We ran HSE06 on Ag3(PO4)2 (P1) and found that its sizes of the largest moments within atomic spheres (Ag) is 0.49 μB and its sizes of the largest moments within atomic spheres (O) is 0.14 μB.
When HT-clinoenstatite magnesium metasilicate is calculated with HSE06, the electronic permittivity is 2.63, the refractive index is 1.62, the birefringence is 0.009, the reflectance below the gap is 0.056 and the electronic polarisability is 4.51 Å³ per formula unit. When MgSiO3 (Pbca) is measured, the electronic permittivity is 2.66 (along c, 60 K, polarised infrared reflectance). When MgSiO3 (clinoenstatite) is measured, the refractive index is 1.654 (at 589 nm, single listed index). When MgSiO3 (enstatite, Pbca) is measured, the size of the birefringence is 0.009 (single crystal, at 589 nm, natural mineral, gamma minus alpha).
We ran PBEsol on beta-dialuminium titanium pentaoxide and found that its lowest optical phonon at the zone centre (negative if imaginary) is 169.3 cm⁻¹, its mean electronic relative permittivity is 4.157 and its long-wavelength refractive index (mean over directions) is 2.039. In the lab, it shows a refractive index of 2.06 (at 589 nm, greatest principal value).
We ran r2SCAN with HSE06 band edges on Li in an interstitial position in cubic boron monoarsenide and found that its transition level above valence band (+1/0) is 1.79 eV and its transition level below conduction band (+1/0) is 0.04 eV.
When Sc₃AgAu₂ (P4/mmm, tetragonal) is calculated with r2SCAN, the states at the Fermi level is 0.62 per eV per atom.
We ran r2SCAN on Pd₄Cu₃Zn (I4/mmm, tetragonal) and found that its field gradient Vzz (Pd) is 1.03 ×10²¹ V/m², its field gradient's asymmetry (Pd) is 0.94, its quadrupole coupling size (Pd) is 16.4 MHz, its highest NQR line (Pd) is 4.37 MHz and its field gradient Vzz (Zn) is 0.00 ×10²¹ V/m².
We ran r2SCAN on the (100) surface of Rb2KBiF6 (Fm-3m) (ending in half a plane of Rb over F) and found that its tensile surface stress averaged over directions is -0.1 N/m.
We ran r2SCAN on Ni₂AuSn₂Sb₂ (R-3m, rhombohedral) and found that its field gradient Vzz (Ni) is 0.29 ×10²¹ V/m², its field gradient's asymmetry (Ni) is 0.00, its quadrupole coupling size (Ni) is 1.12 MHz, its highest NQR line (Ni) is 0.558 MHz, its field gradient Vzz (Sn) is 7.60 ×10²¹ V/m² and its field gradient's asymmetry (Sn) is 0.00.
We ran r2SCAN with HSE06 band edges on interstitial Sc in ScVO4 (Cmcm) (in the growth that favours it most) (remark: further charges may be stable) and found that its formation energy with Fermi level at valence band top (charge +3) is -7.25 eV, its formation energy with Fermi level at valence band top (charge +2) is -4.26 eV and its formation energy with Fermi level at valence band top (charge 0) is 3.13 eV.
When Ca₂Ni₄Ga₃Ge (P-4m2, tetragonal) is calculated with r2SCAN, the states at the Fermi level is 0.57 per eV per atom.
When Y₃Ru₈B₆ (Fmmm, orthorhombic) is calculated with r2SCAN, the magnetisation is 0.043 T and the spin polarisation at Fermi level is -21 %.
We ran HSE06 with spin–orbit coupling on conduction-band electrons in RbTl(SO₄)₂ (R32, rhombohedral) and found that its Seebeck coefficient at 600 K (doping 1e+18 per cm³) is -644 μV/K, its Seebeck coefficient at 600 K (doping 1e+19 per cm³) is -446 μV/K, its Seebeck coefficient at 600 K (doping 1e+20 per cm³) is -252 μV/K and its Seebeck coefficient at 600 K (doping 1e+21 per cm³) is -77 μV/K.